MACE-MPA-0 (machine-learned potential) run on Sc2AsTe (P63/mmc) finished: elastic constant C44 = 60.16 GPa, Poisson's ratio (Hill average) = 0.218, longitudinal speed of sound in a polycrystal = 5.068 km/s, transverse speed of sound in a polycrystal = 3.042 km/s, elastic Debye temperature = 352.8 K
MACE-MPA-0 (machine-learned potential) run on 3R-calcium digermanide finished: elastic constant C44 = 35.77 GPa, Poisson's ratio (Hill average) = 0.238, longitudinal speed of sound in a polycrystal = 4.940 km/s, transverse speed of sound in a polycrystal = 2.897 km/s, elastic Debye temperature = 331.3 K
MACE-MPA-0 (machine-learned potential) run on Ca2SeH2 (I4/mmm) finished: elastic constant C44 = 25.53 GPa, Poisson's ratio (Hill average) = 0.236, longitudinal speed of sound in a polycrystal = 5.486 km/s, transverse speed of sound in a polycrystal = 3.225 km/s, elastic Debye temperature = 415.6 K
PET-MAD-S 1.6 (machine-learned potential) run on Zn2Ti6C (P4/mmm) finished: elastic constant C44 = 58.46 GPa, Poisson's ratio (Hill average) = 0.304, longitudinal speed of sound in a polycrystal = 6.087 km/s, transverse speed of sound in a polycrystal = 3.227 km/s, elastic Debye temperature = 435.3 K
MACE-MPA-0 (machine-learned potential) run on Cu4NiRh (P4/mmm) finished: elastic constant C44 = 94.94 GPa, Poisson's ratio (Hill average) = 0.329, longitudinal speed of sound in a polycrystal = 4.924 km/s, transverse speed of sound in a polycrystal = 2.485 km/s, elastic Debye temperature = 359.5 K
MACE-MPA-0 (machine-learned potential) run on NbTiCN (P4mm) finished: elastic constant C44 = 121.9 GPa, Poisson's ratio (Hill average) = 0.274, longitudinal speed of sound in a polycrystal = 8.648 km/s, transverse speed of sound in a polycrystal = 4.826 km/s, elastic Debye temperature = 729.2 K; vs measured: NbTiCN (alloy, Fm-3m): Poisson's ratio 0.22 (sound velocity)
PET-MAD-S 1.6 (machine-learned potential) run on BaMgF2 (R-3m) finished: elastic constant C44 = 26.34 GPa, Poisson's ratio (Hill average) = 0.342, longitudinal speed of sound in a polycrystal = 4.544 km/s, transverse speed of sound in a polycrystal = 2.227 km/s, elastic Debye temperature = 259.2 K
CHGNet 0.3.0 (machine-learned potential) run on TiNiLa2O6 (R-3) (remark: not the ground state) finished: elastic constant C44 = 52.15 GPa, Poisson's ratio (Hill average) = 0.339, longitudinal speed of sound in a polycrystal = 5.921 km/s, transverse speed of sound in a polycrystal = 2.920 km/s, elastic Debye temperature = 422.4 K
HSE06+D3(BJ) run on VWS2Se2 (P-6m2) finished: elastic constant C44 = 24.89 GPa, largest spin moment on one atom = 1.120 μB, Poisson's ratio (Hill average) = 0.217
PET-MAD-S 1.6 (machine-learned potential) run on CoAuTe2 (P63/mmc) finished: elastic constant C44 = 8.11 GPa, Poisson's ratio (Hill average) = 0.367, longitudinal speed of sound in a polycrystal = 3.403 km/s, transverse speed of sound in a polycrystal = 1.560 km/s, elastic Debye temperature = 181.3 K
PET-OMat-S+D3(BJ) (machine-learned potential) run on ordered Cd0.8Zn0.2Te (I-4m2) finished: elastic constant C44 = 19.51 GPa, Poisson's ratio (Hill average) = 0.349, longitudinal speed of sound in a polycrystal = 3.220 km/s, transverse speed of sound in a polycrystal = 1.552 km/s, elastic Debye temperature = 161.4 K
SevenNet-l3i5 (machine-learned potential) run on SnAg2MgSe4 (I-42m) finished: elastic constant C44 = 15.79 GPa, highest zone-centre vibration of the computed cell = 257.5 cm⁻¹, Poisson's ratio (Hill average) = 0.371, longitudinal speed of sound in a polycrystal = 3.512 km/s, transverse speed of sound in a polycrystal = 1.589 km/s, elastic Debye temperature = 174.8 K
GGA-PBEsol run on In2GaSb3 (I-4m2) finished: elastic constant C44 = 29.56 GPa, Poisson's ratio (Hill average) = 0.283, Vickers hardness (empirical estimate) = 3.456 GPa, longitudinal speed of sound in a polycrystal = 3.659 km/s, transverse speed of sound in a polycrystal = 2.012 km/s, elastic Debye temperature = 209.2 K
PET-OMat-S (machine-learned potential) run on RhCsSe2 (R-3m) finished: elastic constant C44 = 21.89 GPa, Poisson's ratio (Hill average) = 0.286, longitudinal speed of sound in a polycrystal = 3.615 km/s, transverse speed of sound in a polycrystal = 1.980 km/s, elastic Debye temperature = 221.6 K
EAM (force field) run on CuAuPt4 (P4/mmm) finished: elastic constant C44 = 55.81 GPa, Poisson's ratio (Hill average) = 0.395, longitudinal speed of sound in a polycrystal = 3.758 km/s, transverse speed of sound in a polycrystal = 1.564 km/s, elastic Debye temperature = 215.1 K
SevenNet-0 (machine-learned potential) run on Sn2AlMgBa (I-4m2) finished: elastic constant C44 = 9.63 GPa, Poisson's ratio (Hill average) = 0.378, longitudinal speed of sound in a polycrystal = 2.877 km/s, transverse speed of sound in a polycrystal = 1.274 km/s, elastic Debye temperature = 139.2 K
AM05 run on AgNaTe (F-43m) finished: elastic constant C44 = 12.88 GPa, Poisson's ratio (Hill average) = 0.332, longitudinal speed of sound in a polycrystal = 2.983 km/s, transverse speed of sound in a polycrystal = 1.497 km/s, elastic Debye temperature = 167.2 K
AM05 run on Na2CsSb (Fm-3m) finished: elastic constant C44 = 5.91 GPa, Poisson's ratio (Hill average) = 0.295, longitudinal speed of sound in a polycrystal = 2.731 km/s, transverse speed of sound in a polycrystal = 1.472 km/s, elastic Debye temperature = 153.2 K
GGA-PBEsol run on Hg3BeS2Te2 (R3m), with the lattice vectors of BeCd3S2Te2 finished: elastic constant C44 = 10.55 GPa, Poisson's ratio (Hill average) = 0.379, longitudinal speed of sound in a polycrystal = 3.210 km/s, transverse speed of sound in a polycrystal = 1.415 km/s, elastic Debye temperature = 160.2 K
GGA-PBEsol run on ordered HgS0.4Te0.6 (I-4m2) finished: elastic constant C44 = 18.47 GPa, Poisson's ratio (Hill average) = 0.371, longitudinal speed of sound in a polycrystal = 2.895 km/s, transverse speed of sound in a polycrystal = 1.312 km/s, elastic Debye temperature = 140.8 K
EAM (force field) run on PtCo2Fe13 (P4/mmm) finished: elastic constant C44 = 126.0 GPa, Poisson's ratio (Hill average) = 0.313